First-principles data

According to r2SCAN, Hf4AlSnN2 (No. 187) has a bulk modulus B<sub>0</sub> of 165 GPa. According to r2SCAN + SOC, hole transport in GaInO<sub>3</sub> (R-3) has a Seebeck coefficient α for a doping density of 1e+18/cm³ at 900 K of 891 μV K⁻¹, a Seebeck coefficient α for a doping density of 1e+19/cm³ at 900 K of 693 μV K⁻¹, a Seebeck coefficient α for a doping density of 1e+20/cm³ at 900 K of 495 μV K⁻¹ and a Seebeck coefficient α for a doping density of 1e+21/cm³ at 900 K of 298 μV K⁻¹. At the r2SCAN level, PdPtZnAl (F-43m) shows a partial DOS of Pd 4d states at E<sub>F</sub> per eV and Pd atom of 0.28, a partial DOS of Pt 5d states at E<sub>F</sub> per eV and Pt atom of 0.30, a partial DOS of Zn 3d states at E<sub>F</sub> per eV and Zn atom of 0.009 and a partial DOS of Al 3p states at E<sub>F</sub> per eV and Al atom of 0.42. Experimentally, unstrained TaP (I41md) has a band gap of 0 eV (metallic, no gap). According to LDA, TaP (I4<sub>1</sub>md) (+3% biaxial strain in the (100) plane, other dimensions held) has a computed E<sub>g</sub> of 0.00 eV. At the r2SCAN level, Al<sub>2</sub>Ni<sub>8</sub>Sb (C2/m) shows a width of the energy range where the principal components of Re ε differ in sign of 0.00 eV and an average interband ε₂ between 800 and 2500 nm of 40. According to r2SCAN+rVV10, BiSbTe (Pnma) has a Bi phonon band center of 68 cm⁻¹, a Sb phonon band center of 106 cm⁻¹ and a Te phonon band center of 87 cm⁻¹. According to r2SCAN, Au<sub>7</sub>Cu (Fm-3m) has an electric field gradient V<sub>zz</sub> at Cu of 0.00 ×10²¹ V/m². According to r2SCAN+U, NpAgBr<sub>5</sub> (C2/c) has an average atomic basin volume of silver from Bader analysis of 25.0 Å3, an average atomic basin volume of neptunium from Bader analysis of 19.9 Å3 and an average atomic basin volume of bromine from Bader analysis of 40.0 Å3.